Calculated properties

W-Ta-Re-Sn compound W4Ta3ReSn4 (space group #38) / hybrid DFT (HSE06) / cell volume per atom 19.3 Å³ per atom
BaAg2SbTe4 (space group #23) / r2SCAN+rVV10 / cell volume per atom 33.5 Å³ per atom
cesium actinium thorium telluride CsAcTh2Te4 (space group #166) / DFT (r2SCAN) / cell volume per atom 37.7 Å³ per atom
calcium thallium cadmium fluoride CaTl2CdF6 (space group #123), under an applied pressure of 3 GPa / DFT (PBEsol) / cell volume per atom 16.5 Å³ per atom
potassium yttrium niobium bromide KYNb6Br18 (space group #146) / r2SCAN+rVV10 / cell volume per atom 28.1 Å³ per atom
MnTe (space group F-43m), +0.75% biaxial strain in the (111) plane / DFT (PBEsol) / cell volume per atom 30.6 Å³ per atom; vs expt.: unstrained MnTe (P63/mmc): volume = 25.20 Å³/atom (diffraction)
magnesium metavanadate (space group #12), (010) plane strained biaxially by -2.4% / PET-OMat-S (machine-learned potential) / cell volume per atom 13.3 Å³ per atom; vs expt.: unstrained MgV2O6 (C2/m): volume = 11.28 Å³/atom (diffraction)
Gd-Mg-Hg-In compound Gd3Mg3HgIn2 (space group #189) / DFT (r2SCAN) / cell volume per atom 25.5 Å³ per atom
Au2BiP2 (space group C2/m) / DFT (r2SCAN) / cell volume per atom 22.3 Å³ per atom
Hf-Cu-Ga compound HfCu6Ga (space group #123) / DFT (r2SCAN) / cell volume per atom 13.3 Å³ per atom
NbW (space group Fd-3m), -1% uniaxial strain along [001] / rSCAN / cell volume per atom 16.7 Å³ per atom
lanthanum gallium iron oxide La2GaFeO6 (space group #148) / PBE0 (remark: not the ground state) / cell volume per atom 11.9 Å³ per atom
CsEuZnTe3 (space group Cmcm) / r2SCAN+rVV10 / cell volume per atom 36.8 Å³ per atom
nickel platinum oxide Ni3PtO5 (space group #12) / r2SCAN+U / cell volume per atom 10.4 Å³ per atom
Ti-Ir-Ga compound Ti5IrGa2 (space group #139) / hybrid DFT (HSE06) / cell volume per atom 15.4 Å³ per atom
Rh4P4Se3S (space group #146) / DFT (r2SCAN) / cell volume per atom 16.1 Å³ per atom
rhodium copper arsenide RhCuAs (space group #129) / DFT (r2SCAN) / cell volume per atom 14.0 Å³ per atom
Sr3Cu9Ga2 (space group Immm) / DFT (r2SCAN) / cell volume per atom 18.6 Å³ per atom
C22H24S2 (space group P-1) / HSE06+D3 / cell volume per atom 9.4 Å³ per atom; vs expt.: volume = 9.79 Å³/atom (300 K, diffraction)
La-Cu-Zn compound LaCu2Zn (space group #160) / DFT (r2SCAN) / cell volume per atom 19.5 Å³ per atom
Ba2SeS2 (space group #12) / DFT-LDA / cell volume per atom 29.0 Å³ per atom
Pd-Al compound Pd2Al (space group #62) / hybrid DFT (HSE06) / cell volume per atom 14.4 Å³ per atom
Cs2AuCdI (space group P4/nmm), at 4 GPa / DFT (r2SCAN) / cell volume per atom 35.1 Å³ per atom
Sn6SSeTe4 (space group #164) / MACE-MPA-0 (machine-learned potential) / cell volume per atom 30.5 Å³ per atom